First-principles data

[r²SCAN] Ag5SbS4 (Cmc21): calculated lowest direct bandgap = 1.01 eV, calculated fundamental gap including spin–orbit effects = 0.98 eV; vs expt.: band gap 1.62 eV (stephanite, powder, diffuse reflectance spectroscopy)
[r²SCAN+rVV10 with HSE06 band edges] tetragonal Mg4TeSe2S (P-4m2), S-on-Se antisite defect (SSe), in the growth that favours it most: defect formation energy ΔH_D,q (q = +1, E_F = E_V) = 0.13 eV, defect formation energy ΔH_D,q (q = 0, E_F = E_V) = 0.17 eV, defect formation energy ΔH_D,q (q = -1, E_F = E_V) = 3.78 eV
[r²SCAN+U] cubic Lu2Fe2O7 (Fd-3m): plasma frequency = 2.22 eV, RMS Fermi velocity = 3.53 ×10⁵ m/s, ρ·λ = 37.5 ×10⁻¹⁶ Ω m², charge-current spin polarization P_j = 100 %
[HSE] trigonal PbAs2O6 (P-31m), Si substituting for As (SiAs) (remark: further charges may be stable): (+/-) charge transition level above the VBM = 0.10 eV, (+/-) charge transition level below the CBM = 3.76 eV
[r²SCAN+rVV10] triclinic C25H27N3O4 (P1): stiffness coefficient c44 = 5.2 GPa, stiffness coefficient c55 = 4.0 GPa, stiffness coefficient c66 = 3.8 GPa, stiffness coefficient c14 = -0.1 GPa, stiffness coefficient c15 = -1.4 GPa, stiffness coefficient c16 = -0.6 GPa
[r²SCAN] amorphous Fe0.65Ni0.11B0.24 (remark: a learned potential made the glass): mass density = 7.402 g/cc, average coordination number Z = 12.07, average bond length d_avg = 2.435 Å, energy of formation = 0.002 eV/atom
[r²SCAN] PtAg4Au (P4/mmm): partial DOS of Pt 5d states at E_F per eV and Pt atom = 0.48, partial DOS of Ag 4d states at E_F per eV and Ag atom = 0.054, partial DOS of Au 5d states at E_F per eV and Au atom = 0.072
[LDA] tetragonal ScAg2Ga (P4/mmm), on the lattice of ScPd2Ga: calculated band gap E_g = 0.00 eV
[r²SCAN shifted to the HSE06 gap] Li3AgSe2 (Ibam): direct absorption edge (α = 1 μm⁻¹) = 3.58 eV, calculated offset of the absorption onset above the band gap = 0.44 eV, direct absorption edge (α = 10 μm⁻¹) = 3.95 eV, direct optical absorption coefficient α at λ = 589 nm = 0.00 per μm, theoretical maximum power conversion efficiency of a 0.5 μm thick solar cell from direct absorption = 1.3 %
[r²SCAN+U] triclinic Cu3Cr4(PO4)6 (P-1): formation energy relative to the convex hull = 4 meV/atom, ρ = 4.06 g/cc
[r²SCAN+rVV10] low-temperature germanium disulfide (Fdd2), at 300 K: median heat-carrier speed in the least thermally conductive direction = 1.2 km/s, κ-weighted median phonon lifetime for transport along the least conductive direction = 9.7 ps
[r²SCAN] monoclinic K5LiGe2O7 (P2_1/c): effective mass of electrons = 0.47 m_e
[GGA-PBEsol] Ni5AuIn2 (I4/mmm): volume = 13.4 Å³/atom
[HSE] rhombohedral Ag3Bi3TiSe8 (R-3m): calculated band gap E_g = 0.91 eV
[r²SCAN, harmonic] rhombohedral Zr2MnFe3 (R-3m): lowest zone-centre optical mode frequency calculated with r2SCAN (negative if imaginary) = 158 cm-1, r2SCAN frequency of the highest-lying Γ phonon before the LO-TO correction = 324 cm-1, min. cell-doubling phonon freq. (r2SCAN, imaginary as negative) = 105 cm-1, wavenumber of the largest imaginary mode at the r²SCAN level (written as negative, 0 if absent) = 0 cm-1, ω_max (r2SCAN) = 324 cm-1, r2SCAN phonon frequency averaged over all modes = 196 cm-1
[HSE] KTeOF3 (P21), neutral F vacancy (site 1 of 3), 24-atom cell (remark: doubtful): maximum local spin moment = 0.121 Bohr magnetons
[r²SCAN] parkerite-type Rh3Bi2S2: optical reflectivity R at 450 nm = 48 %, optical reflectivity R at 550 nm = 51 %, optical reflectivity R at 633 nm = 52 %, optical reflectivity R at 650 nm = 52 %
[r²SCAN+rVV10 with HSE06 band edges] Be(H2PO2)2 (P41212), Al on Be's site: (+/0) charge transition level above the VBM = 5.63 eV, (+/0) charge transition level below the CBM = 1.88 eV, (0/-) charge transition level above the VBM = 5.78 eV, (0/-) charge transition level below the CBM = 1.74 eV
[r²SCAN+rVV10] triclinic C18H12CrN3O2 (P-1): magnetic polarization J = 0.033 T
[r²SCAN, against HSE06's band edges] trigonal BaMgO2 (P3_121), Au interstitial (Au_i): donor depth below E_c = 1.94 eV, acceptor ionization energy = 2.77 eV, depth of the defect's deepest level from the nearer band edge = 1.94 eV
[r²SCAN] monoclinic Ca3In2Ga2 (C2/m): spectral width of the indefinite-permittivity range = 0.43 eV, ⟨ε_2^inter⟩ (800–2500 nm) = 23
[r²SCAN+rVV10] monoclinic BaSn6Bi2 (C2/m): stiffness coefficient c46 = 7.1 GPa
[r²SCAN] orthorhombic Y2Cu2Al (Immm): interband contribution to ε_2 at 0.5 eV = 66, interband contribution to ε_2 at 0.75 eV = 46, interband contribution to ε_2 at 1 eV = 41, interband contribution to ε_2 at 1.25 eV = 35, interband contribution to ε_2 at 1.5 eV = 26, interband contribution to ε_2 at 2 eV = 12
[r²SCAN+rVV10] monoclinic Sr2RhAs (P2_1/m): Rh-site V_zz = -18.2 ×10²¹ V/m², asymmetry parameter of the electric field gradient at Rh = 0.06, As-site V_zz = 2.78 ×10²¹ V/m², asymmetry parameter of the electric field gradient at As = 0.14, magnitude of the As quadrupole coupling constant = 20.9 MHz, highest nuclear quadrupole resonance frequency of arsenic = 10.5 MHz
[r²SCAN] monoclinic Sr2Zn2As3 (C2/m): stiffness coefficient c44 = 43.2 GPa, stiffness coefficient c55 = 38.2 GPa, stiffness coefficient c66 = 29.2 GPa, stiffness coefficient c15 = -6.7 GPa, stiffness coefficient c25 = 3.2 GPa, stiffness coefficient c35 = -6.0 GPa
[r²SCAN+U] rhombohedral La2NiOsO6 (R-3): formation energy relative to the convex hull = 60 meV/atom, ρ = 8.40 g/cc, energy of formation including the spin-orbit interaction = -2.531 eV/atom
[PET-OMat-S (machine-learned potential)] tetragonal Hf4Pt4InGaSb2 (I-4): heat of formation = -0.93 eV/atom
[r²SCAN+rVV10] monoclinic Th6Sb3AsP2 (C2/m): band center ε_3p − E_F of occupied P states = -3.44 eV
[r²SCAN] hexagonal Nb2Mn3Ni (P6_3/mmc): stiffness coefficient c11 = 239 GPa, stiffness coefficient c12 = 41.0 GPa, stiffness coefficient c13 = 91.2 GPa, stiffness coefficient c33 = 309 GPa, stiffness coefficient c44 = 91.6 GPa
[r²SCAN+rVV10] tetragonal PrTbO2Br2 (P4mm): nearest-neighbour Tb–O distance = 2.25 Å, nearest-neighbour Pr–O distance = 2.35 Å, nearest-neighbour Pr–Br distance = 3.20 Å, nearest-neighbour Tb–Br distance = 3.23 Å
[r²SCAN] monoclinic K2Y(CO3)(PO4) (P2_1/m): effective mass of electrons = 0.61 m_e
[r²SCAN] orthorhombic TiCoRhPt (Pmmm): stiffness coefficient c44 = 180 GPa, stiffness coefficient c55 = 136 GPa, stiffness coefficient c66 = 137 GPa